First-principles data

formula, space group, case, functional, remark, result, lab value
lepidocrocite (iron(III) oxyhydroxide), "Cmc2_1, no. 36", -, r²SCAN+U+rVV10 and HSE06, signs depend on the cell's orientation, piezoelectric strain coefficient (d15) 0.5 pC/N; piezoelectric strain coefficient (d24) 10.7 pC/N; piezoelectric strain coefficient (d31) 0.1 pC/N; piezoelectric strain coefficient (d32) 6.0 pC/N; piezoelectric strain coefficient (d33) 0.4 pC/N, -
Po1 Si1 Zr1, "P4/nmm, no. 129", -, hybrid DFT (HSE06), -, calculated band gap 0.00 eV, -
C3H6N6O5, P21/c, -, rVV10, -, calculated band gap 1.86 eV, -
B10 La2 Ni1, "Pbam, no. 55", -, DFT (r2SCAN), -, formation energy -0.62 eV per atom, -
Ga1 In1 Se2 Te2 Zn1, "P1, no. 1", mobile electrons, HSE06+SOC, -, Seebeck coefficient at 600 K (doping 1e+18 per cm³) -368 μV/K; Seebeck coefficient at 600 K (doping 1e+19 per cm³) -190 μV/K; Seebeck coefficient at 600 K (doping 1e+20 per cm³) -105 μV/K, -
La2 Na1 S6 Ta1, "R3, no. 146", -, DFT (r2SCAN), -, mean electronic relative permittivity 6.584; long-wavelength refractive index (mean over directions) 2.566; birefringence (extraordinary less ordinary index) -0.012, -
Cmc21 MoP2(010) on C2/m As2Te3(100), -, -, r²SCAN+rVV10 with HSE06 band edges, this method failed a lab check: a barrier's change between two metals on one substrate, electron barrier 0.12 eV; hole barrier 0.54 eV, -
Fe3 Pt1, "Pmmm, no. 47", -, DFT (r2SCAN), -, magnetisation 2.08 T; spin polarisation at Fermi level -55 %, Fe0.75Pt0.25 (Pm-3m): saturation moment per atom = 2.15 μB